Formula	Space group	System	observed	Method	Volume [Å3/atom]
monoclinic SrAlSbO4	P21/c	-	-	r²SCAN	14.2
monoclinic LaTaO4	P21/c	-	LaTaO4 (Cmc21): volume 13.72 Å³/atom (diffraction)	r²SCAN	14.1
Ba2F5	Ibam	-	-	r2SCAN+rVV10	16.6
Rh	-	+2.4% uniaxial strain along [111]	unstrained Rh (Fm-3m): volume 13.75 Å³/atom (diffraction)	TM	13.9
cubic Zr6Co23	Fm-3m	-	volume 13.17 Å³/atom (diffraction)	r²SCAN	13.1
triclinic FeGe(BO3)2	P-1	-	-	r2SCAN+U	8.9
tetragonal Ra3Hf2Se7	I4/mmm	-	-	r2SCAN+rVV10	30.5
cubic ScNbO4	F-43m	-	-	r2SCAN+D3(BJ)-ATM	28.3
hexagonal RuN3O3Br	P63mc	-	-	PET-MAD-S 1.6+D3(BJ) (machine-learned potential)	18.7
rhombohedral Cu3MnCr8Se16	R3m	-	-	r²SCAN	20.3
Mg0.75Ti0.25B2	P6/mmm	substitutionally disordered alloy	-	r²SCAN	9.2
Mg3Al2O6	R-3m	-	-	r²SCAN	9.9
tetragonal FeNi5	P4/mmm	-	-	SevenNet-l3i5 (machine-learned potential)	11.0
TaAlGe	Fdd2	-	-	r²SCAN	16.0
orthorhombic Rh2SbAs	Pmn21	-	-	r²SCAN	17.1
monoclinic KNa2HfF8	P2/m	-	-	r²SCAN	15.4
tetragonal Al2GeSe	I-42d	-	-	r²SCAN	23.7
tetragonal HfIr2Cu	I4/mmm	-	-	r²SCAN	15.1
rhombohedral Ag2Ga3Al6	R-3m	-	-	r²SCAN	16.5
monoclinic Cd3TeS2	C2	-	-	r2SCAN+rVV10	24.6
rhombohedral Co2Sb3	R-3c	-	-	r2SCAN+rVV10	18.9
monoclinic Cd4Zn6Te3SSe6	Pm	-	-	N12	26.1
triclinic C10H10Au2Cl2N2O2	P-1	-	volume 12.81 Å³/atom (150 K, diffraction)	HSE06+D3	13.0
monoclinic Pd4AgP	C2/c	-	-	r²SCAN	15.9